Computed values

DFT (r2SCAN) predicts that genthelvite (Zn4Be3Si3O12S) (remark: without LO-TO splitting) has a highest phonon wavenumber at q = 0 (without LO–TO splitting) of 1013 cm-1.

DFT-LDA gives the Ge2SiC (11-20) surface (R3m, no. 160) (3.5 Å film) an average distance from each atom to its closest neighbor of 1.939 Å, a slab thickness between the outermost nuclei of 2.877 Å and a shortest nearest-neighbor distance of 1.795 Å.

DFT (r2SCAN) predicts that TiWNi2Ir4 (Amm2) has a D_calc of 17.15 g/cm³, an atomization energy per atom of 6.77 eV per atom and a density of states at the Fermi level of 0.58 per eV per atom.

DFT (r2SCAN) gives LuMnFeO4 (P21/m) a D_calc of 6.71 g/cm³, an E_hull (compound itself excluded from the hull) of 31 meV per atom and an atomization energy per atom of 5.91 eV per atom.

DFT (r2SCAN) gives K2Pd3S4 (potassium palladium sulfide) (Fddd, no. 70) a D_calc of 4.13 g/cm³, an E_hull (compound itself excluded from the hull) of -33 meV per atom and an atomization energy per atom of 3.71 eV per atom.

When the (111) surface of Fe (Im-3m) is measured, the work function is 4.81 eV ((111) face). DFT (PBEsol) predicts that the alpha-iron (111) surface (5.6 Å film) has a work function Φ of 4.1 eV.

hybrid DFT (HSE06) predicts that RbNi3O6 (rubidium nickel oxide) (C2/m, no. 12) has a calculated E_gap of 2.2 eV.

r2SCAN with the coupling to phonons predicts that Zr4N3S (P63/mmc) has an electronic specific heat coefficient γ calculated with r2SCAN of 9.01 mJ/(mol K²).

r2SCAN+rVV10 predicts that CsAuBrCl2 (I4/mmm, no. 139) has a D_calc of 5.20 g/cm³, an E_hull (compound itself excluded from the hull) of 15 meV per atom and an atomization energy per atom of 2.95 eV per atom.

DFT (r2SCAN) gives KB2C (I4/mmm, no. 139) a net magnetization of 0.0 μB per atom.

r2SCAN+rVV10 gives KMnHCl2 (P4/mmm, no. 123) a maximum local magnetic moment of 3.76 Bohr magnetons, a magnetic polarization J of 0.00 T and an energy gain of the FM state over the most stable alternative spin configuration of -81.5 meV per magnetic atom.

DFT-LDA predicts that a thin (001)-oriented layer of BaPtSi (barium platinum silicide) (about 10 Å thick (on the ordered crystal's own axes), with Ge for the outermost Pt) has a calculated E_gap of 0.0 eV.

r2SCAN+D4 gives ordered GaI0.5Br0.5 (P-1, no. 2) an atomic volume of 33 A^3/atom.

G0W0 with spin-orbit coupling gives thallium tungstate (P-3m1, no. 164) a calculated E_gap of 4.8 eV.

Experimentally, LiSrGaN2 (monoclinic) has a density of 4.914 g/cm³ (173 K, calculated from X-ray cell). DFT (r2SCAN) predicts that LiSrGaN2 (P3m1) has a D_calc of 5.00 g/cm³, an E_hull (compound itself excluded from the hull) of 90 meV per atom and an atomization energy per atom of 3.82 eV per atom.

DFT-LDA predicts that intermetallic Ti2RuAl (P4/mmm, no. 123) has an atomic volume of 14 A^3/atom.